CoZr₂ in I4/mmm, tetragonal
functional: PBEsol+DMFT
electronic heat capacity coefficient γ: 13.932 mJ/(mol K²)
measured: CoZr2 (I4/mcm): Sommerfeld coefficient = 27.99 mJ/(mol K²) (at a low temperature, by calorimetry)

CaCoLaNbO₆ in Pc, monoclinic
functional: r²SCAN+U
isochoric heat capacity (50 K): 31 J/(mol K)
isochoric heat capacity (100 K): 88 J/(mol K)
isochoric heat capacity (200 K): 165 J/(mol K)
isochoric heat capacity (298 K): 201 J/(mol K)
isochoric heat capacity (600 K): 235 J/(mol K)
isochoric heat capacity (1000 K): 244 J/(mol K)

Ba₂LaO₆Sb in C2/m, monoclinic
functional: DFT (r2SCAN)
vibrational entropy (50 K): 30 J/(mol K)
vibrational entropy (100 K): 90 J/(mol K)
vibrational entropy (200 K): 191 J/(mol K)
vibrational entropy (298 K): 269 J/(mol K)
vibrational entropy (600 K): 426 J/(mol K)
vibrational entropy (1000 K): 549 J/(mol K)

yttrium oxynitrate (YO(NO₃)) in Pcca, orthorhombic
functional: r²SCAN+rVV10
isochoric heat capacity (50 K): 16.8 J/(mol K)
isochoric heat capacity (100 K): 46.8 J/(mol K)
isochoric heat capacity (200 K): 79.2 J/(mol K)
isochoric heat capacity (298 K): 98.4 J/(mol K)
isochoric heat capacity (600 K): 127.2 J/(mol K)
isochoric heat capacity (1000 K): 139.8 J/(mol K)